- WP2 in C2/m, Ag substituting for W, 10% Ag: HSE06 electronic density of states near the Fermi level (within about 0.4 eV) 0.227 states/eV per atom
- Ti₅Se₄ in I4/m, No. 87, point defect Bi_Ti (7-fold site), 6.67% Bi: HISS electronic density of states near the Fermi level (within about 0.4 eV) 0.383 states/eV per atom
- Ti₂TaMoNb₂C₆ in C2, No. 5, -1% biaxial strain in the (001) plane: PBEsol electronic density of states near the Fermi level (within about 0.4 eV) 0.337 states/eV per atom, elastic strain energy 4.183 meV/atom, average in-plane stress (tensile positive) -6.496 GPa
- Ni₃Cu in Imm2, No. 44: r2SCAN-L electronic density of states near the Fermi level (within about 0.4 eV) 1.204 states/eV per atom, DOS spin polarization near EF -60.64 %, largest on-site spin moment 0.550 μB
- Fe₃Ni₄Ga in I4/mmm, No. 139, point defect Ga_Fe (q = 0) (next to 4 Ga and 8 Ni), 32-atom cell: r2SCAN electronic density of states near the Fermi level (within about 0.4 eV) 0.594 states/eV per atom, DOS spin polarization near EF -47.22 %, total spin magnetic moment of the cell 40.94 μB, largest on-site spin moment 3.044 μB
- Sr2YS3 in P-3m1: rev-vdW-DF2 electronic density of states near the Fermi level (within about 0.4 eV) 0.256 states/eV per atom
- TaPtS₃Se in Pm, No. 6: TPSS electronic density of states near the Fermi level (within about 0.4 eV) 0.390 states/eV per atom
- Nd₂MnReGe₂ in P-4m2, No. 115, 1 + 1 superlattice: TM (remark: doubtful) electronic density of states near the Fermi level (within about 0.4 eV) 1.180 states/eV per atom
- RuRh₃ in I4/mmm, No. 139, point defect V_Ru (q = 0), 32-atom cell: PBEsol electronic density of states near the Fermi level (within about 0.4 eV) 1.222 states/eV per atom
- Ge5Si5C4 in R3m, at 2 GPa: r2SCAN electronic density of states near the Fermi level (within about 0.4 eV) 0.152 states/eV per atom
- In₄Co₄BiSb₃ in P-43m, No. 215, +2% uniaxial strain along [110]: OFR2 electronic density of states near the Fermi level (within about 0.4 eV) 0.789 states/eV per atom
- Ba₂Pt₄NiGe₃ in P-4m2, No. 115: HISS electronic density of states near the Fermi level (within about 0.4 eV) 0.490 states/eV per atom
- Ta₇Cu₆ in R-3m, No. 166: PBEsol electronic density of states near the Fermi level (within about 0.4 eV) 0.766 states/eV per atom
- CaLaBi₆ in P4/mmm, No. 123, point defect V_Bi (q = 0) (next to 8 Bi and 4 La), 32-atom cell: PBEsol electronic density of states near the Fermi level (within about 0.4 eV) 0.577 states/eV per atom
- UPdIn in P-62m, No. 189: HSE06 electronic density of states near the Fermi level (within about 0.4 eV) 0.475 states/eV per atom, DOS spin polarization near EF 10.83 %, largest on-site spin moment 2.069 μB; vs measured: ordered moment 1.5 μB (for U)
- YNi4Sb2 in P42/mnm: r2SCAN electronic density of states near the Fermi level (within about 0.4 eV) 0.757 states/eV per atom